DFT results

## Ga<sub>2</sub>Mg<sub>5</sub>Ba [Immm]
r2SCAN results
bulk modulus: 39 GPa

## Cd<sub>3</sub>Se<sub>3</sub>O<sub>10</sub> [P2<sub>1</sub>]
r2SCAN results
bulk modulus: 52 GPa

## Pt<sub>3</sub>SrO<sub>4</sub> [Pm-3n]
r2SCAN results
bulk modulus: 199 GPa

## Sn<sub>8</sub>Ca [R-3m]
r2SCAN results
bulk modulus: 41 GPa

## RuSmAsO [P4/nmm]
r2SCAN results
bulk modulus: 113 GPa

## AuGdMg<sub>2</sub> [I4/mmm]
HSEsol results
bulk modulus: 67 GPa

## K2MoS4 [Pnma]
r2SCAN+rVV10 results
bulk modulus: 20 GPa

## ordered In<sub>0.6</sub>Ga<sub>0.4</sub>As<sub>0.4</sub>P<sub>0.6</sub> [R3m]
SevenNet-0 (machine-learned potential) results
bulk modulus: 52 GPa

## Ni<sub>2</sub>USi<sub>2</sub> [P4/nmm]
MACE-MPA-0 (machine-learned potential) results
remark: not the ground state
bulk modulus: 140 GPa

## Re<sub>2</sub>Cs<sub>3</sub>OCl<sub>10</sub> [I4/mmm]
r2SCAN+rVV10 results
bulk modulus: 18 GPa

## AlTaTiN [P-6m2]
r2SCAN results
bulk modulus: 196 GPa

## CrMgSi<sub>2</sub>O<sub>6</sub> [C2/c]
r2SCAN+U results
bulk modulus: 110 GPa
measured: bulk modulus 133 GPa (clinopyroxene HP-C2/c, high-pressure phase)

## Nb3S2 [I4/mmm]
r2SCAN+rVV10 results
bulk modulus: 83 GPa

## V<sub>3</sub>Li<sub>2</sub>O<sub>5</sub> [P4<sub>1</sub>]
r2SCAN+U results
bulk modulus: 161 GPa

## CsTlTi4V6O24 [P21]
r2SCAN+U results
bulk modulus: 76 GPa

## Zr<sub>5</sub>C [R-3m]
PET-OMAD-S (machine-learned potential) results
bulk modulus: 90 GPa

## RbSnTe2S [P-1]
PBEsol results
bulk modulus: 15 GPa

## Zn<sub>2</sub>BeHg<sub>2</sub>MgS<sub>6</sub> [Cm]
SevenNet-0 (machine-learned potential) results
bulk modulus: 59 GPa

## MnMg<sub>2</sub>I<sub>4</sub>Br<sub>2</sub> [C2/m]
r2SCAN+rVV10 results
bulk modulus: 18 GPa

## Al<sub>4</sub>Ga<sub>2</sub>P<sub>3</sub>As<sub>3</sub> [P3m1]
GFN1-xTB (tight binding) results
bulk modulus: 67 GPa

## ordered Sn<sub>0.5</sub>Ge<sub>0.5</sub>S<sub>0.25</sub>Se<sub>0.75</sub> [R3m]
MACE-MPA-0 (machine-learned potential) results
bulk modulus: 20 GPa

## akimotoite (MgSiO<sub>3</sub>) [R-3]
vdW-DF-cx results
bulk modulus: 197 GPa
measured: bulk modulus 208 GPa (Brillouin scattering)

## RbNa<sub>2</sub>Mn<sub>3</sub>P<sub>4</sub>O<sub>14</sub>Cl [C2/c]
r2SCAN+U results
bulk modulus: 62 GPa

## BiLi<sub>3</sub>O<sub>4</sub> [I-43m]
r2SCAN results
bulk modulus: 90 GPa

## ordered Cd<sub>0.25</sub>Zn<sub>0.75</sub>Se<sub>0.75</sub>Te<sub>0.25</sub> [P3m1]
PBEsol results
bulk modulus: 56 GPa

## NiBa<sub>2</sub>F<sub>6</sub> [P-3m1]
PET-OMat-S (machine-learned potential) results
bulk modulus: 70 GPa

## AlScB<sub>4</sub> [Cmmm]
r2SCAN results
bulk modulus: 192 GPa

## Ag<sub>2</sub>Pd<sub>5</sub>Mg [I4/mmm]
r2SCAN results
bulk modulus: 141 GPa

## ZnMgBaS<sub>3</sub> [Cmcm]
r2SCAN results
bulk modulus: 52 GPa

## Os<sub>2</sub>MgO<sub>6</sub> [P4<sub>2</sub>/mnm]
r2SCAN results
bulk modulus: 218 GPa

## Ru<sub>4</sub>LaP<sub>12</sub> [Im-3]
r2SCAN results
bulk modulus: 174 GPa
measured: bulk modulus 172 GPa (filled skutterudite)

## SnRb<sub>2</sub>Te<sub>5</sub> [I4/mcm]
r2SCAN+rVV10 results
bulk modulus: 20 GPa